{"formula": "rock-salt YN", "sg": "Fm-3m, cubic", "xc": "HSE06 hybrid DFT", "atomic volume [Å3/atom]": 15, "measured": "volume = 14.50 Å³/atom (diffraction)"}
{"formula": "Ac4SbS3", "sg": "I4/mmm", "xc": "r2SCAN meta-GGA", "shear modulus [GPa]": 35, "tensile modulus [GPa]": 89}
{"formula": "LiTmSiO4", "sg": "Pnma, orthorhombic", "xc": "r2SCAN meta-GGA", "m_e* [mₑ]": 0.54}
{"formula": "Ca3MgSe4", "sg": "P4/mmm, tetragonal", "xc": "r²SCAN + spin-orbit coupling", "spin-orbit splitting energy Δ_0 of the valence band [eV]": 0.40, "energy separation of the spin-split valence bands [meV]": 0.00, "coefficient α of the SOC-induced valence-band spin splitting [eV Å]": 0.00, "spin splitting of the conduction band [meV]": 0.00, "conduction band spin splitting parameter α_c [eV Å]": 0.00}